First-principles data

RbPO3 (C222_1) by HSE => calculated direct band gap 7.11 eV
FeOCl-type HfNCl by r2SCAN+D4 => ρ 6.46 g/cc, energy relative to competing phases 28 meV atom⁻¹
SnO (Pmn21), sheet, 3 layers by LDA => orientationally averaged effective hole mass (harmonic average) 2.140 m0
CsTaO3 (R3m) by r²SCAN => ρ 8.15 g/cc, E_coh 6.08 eV/atom
PbSiAs2 (R3m), sheet, 3 monolayers by PET-OMat-S+D3(BJ) (machine-learned potential) => cleavage energy E_cl 0.26 J/m²
AgSb2Se3Cl (P21/m) by r²SCAN => optical permittivity ε_opt 12.95
α-NbPd3 by GGA-PBE => volume 15.6 Å3/atom [experiment: volume 14.90 Å³/atom (diffraction)]
Nb3Si2 (P4/mbm) by r²SCAN => ρ 7.01 g/cc, energy relative to competing phases 16 meV atom⁻¹, E_coh 6.43 eV/atom, N(E_F) 0.66 per eV per atom